We ran r2SCAN on TlI (space group Cmcm) and found that its ΔH<sub>f</sub> is -0.9 eV atom⁻¹. Experiment gives it a formation enthalpy of -124.3 kJ/mol, or -0.6441 eV/atom (298 K). When SnO2 (space group C2/m) is calculated with r2SCAN, the ΔH<sub>f</sub> is -1.8 eV atom⁻¹. In experiments on SnO2 (P42/mnm), the formation enthalpy is -579 kJ/mol, or -2 eV/atom (298 K). When Fe<sub>8</sub>Ir<sub>3</sub>Al (space group Imm2, #44) is calculated with r2SCAN, the magnetic moment per atom is 2.1 μ_B/atom. We ran rev-vdW-DF2 on CuPt-type InAlP<sub>2</sub> and found that its calculated E<sub>g</sub> (direct) is 1.341 eV. Experiment gives In0.5Al0.5P (zincblende random alloy, F-43m) a smallest direct gap of 2.6 eV (film, low-temperature optical absorption). We ran PBEsol on SmMgZn<sub>2</sub> (space group Fm-3m, #225) and found that its non-f band gap (PBEsol, valence from the Hubbard-I limit) is 0.0 eV. We ran r²SCAN+U on BaSrVO<sub>4</sub> (space group I4mm, #107) and found that its volumetric mass density is 5.62 g/cm^3 and its energy above the convex hull of competing phases is 33 meV atom⁻¹. When HoPt3 (space group Pm-3m) is calculated with PBE, the volumetric mass density is 17.97 g/cm^3 and the electronic density of states at the Fermi level N(E<sub>F</sub>) is 0.80 per eV per atom. We ran r²SCAN+U on Hg<sub>2</sub>Mn<sub>3</sub>O<sub>8</sub> (space group C2/m, #12) and found that its volumetric mass density is 7.57 g/cm^3 and its energy above the convex hull of competing phases is -6 meV atom⁻¹. We ran PBE on CuAl<sub>2</sub> (space group P4/mmm, #123) and found that its cell volume per atom is 17 Å3/atom. When CuAl2 (I4/mcm) is measured, the volume is 14.96 Å³/atom (diffraction). We ran r²SCAN+rVV10 on Na<sub>2</sub>Hg(OH)<sub>2</sub> (space group I4/mmm, #139) and found that its volumetric mass density is 4.49 g/cm^3, its energy above the convex hull of competing phases is 73 meV atom⁻¹ and its atomization energy per atom is 3.10 eV atom⁻¹. When InGa<sub>3</sub>Se<sub>4</sub> (space group P3m1, #156) is calculated with LDA, the calculated E<sub>g</sub> (direct) is 0.497 eV. When hexagonal LiO (space group P6<sub>3</sub>/mmc, #194) (+3% biaxial strain in the (11-20) plane) is calculated with PET-OMat-S (machine-learned potential), the E<sub>strained</sub> − E<sub>unstrained</sub> is 6.917 meV atom⁻¹ and the direction-averaged in-plane stress σ<sub>ip</sub> (positive for tension) is 4.169 GPa. When Bi<sub>3</sub>ScO<sub>3</sub>F<sub>6</sub> (space group R-3, #148) is calculated with r2SCAN, the ΔH<sub>f</sub> is -2.6 eV atom⁻¹. We ran r²SCAN+U on KFeO2 (space group Pnma) and found that its cell volume per atom is 16 Å3/atom. In experiments on KFeO2 (Pbca), the volume is 15.55 Å³/atom (diffraction). When FeGaO<sub>2</sub>(OH)<sub>2</sub> (space group Pm, #6) is calculated with r²SCAN+rVV10, the calculated E<sub>gap</sub> is 1.8 eV. We ran a learned potential, harmonic, on a structure that the potential relaxed and DFT didn't on GaBr (space group P-3m1, #164) and found that its MLIP-predicted lowest ω<sub>opt</sub>(Γ) (< 0 if imaginary) is 36 cm-1, its highest Γ-point phonon frequency without LO-TO splitting (machine-learning potential) is 353 cm-1, its phonon ω<sub>min</sub> over cell-doubling q (ML potential, < 0 if imaginary) is 16 cm-1, its MLIP minimum phonon frequency ω<sub>min</sub> (negative if imaginary, otherwise 0) is 0 cm-1, its maximum phonon frequency (machine-learning potential) is 353 cm-1 and its mean phonon frequency ⟨ω⟩ (MLIP) is 115 cm-1. We ran PBE on rock-salt PbSe (space group Fm-3m) (+2.25% biaxial strain in the (001) plane, other dimensions held) and found that its calculated E<sub>gap</sub> is 0.4 eV. Experimentally, unstrained PbSe (halite, Fm-3m) has a band gap of 0.26 eV (298 K). We ran r²SCAN+rVV10 on α-ZnCl<sub>2</sub> and found that its volumetric mass density is 3.14 g/cm^3, its energy above the convex hull of competing phases is -737 meV atom⁻¹ and its atomization energy per atom is 2.86 eV atom⁻¹. When it is measured, the density is 2.91 g/cm³ (α). When ZnCl2 (phase not stated) is measured, the cohesive energy is 789.14 kJ/mol (enthalpy of atomisation at 298.15 K). We ran r2SCAN on Hf3ZrN4 (space group P-6m2) and found that its lowest zone-centre optic mode frequency (negative when imaginary) is 92.27 cm-1. We ran PBE on K<sub>2</sub>Fe<sub>4</sub>O<sub>7</sub> (space group P-31m, #162) and found that its largest atom-resolved magnetic moment is 3.60 μ_B, its net magnetization is 0.00 T and its ferromagnetic stabilization energy relative to the lowest competing magnetic order is -322 meV per magnetic atom. When Hf<sub>3</sub>TiC<sub>2</sub>Cl<sub>4</sub> (space group P3m1, #156) is calculated with r²SCAN+rVV10, the magnetic moment per atom is 0.0 μ_B/atom. When LuTaO4 (space group I41/amd) is calculated with r2SCAN, the magnetic moment per atom is 0.0 μ_B/atom. When ilmenite-type LiAsO<sub>3</sub> (space group R-3, #148) is calculated with r2SCAN, the cell volume per atom is 9 Å3/atom. Measurements on it find a volume of 9.48 Å³/atom (diffraction). When NbGa3 (space group I4/mmm) is calculated with r2SCAN, the ρλ along the c-axis is 40.58 10⁻¹⁶ Ω m².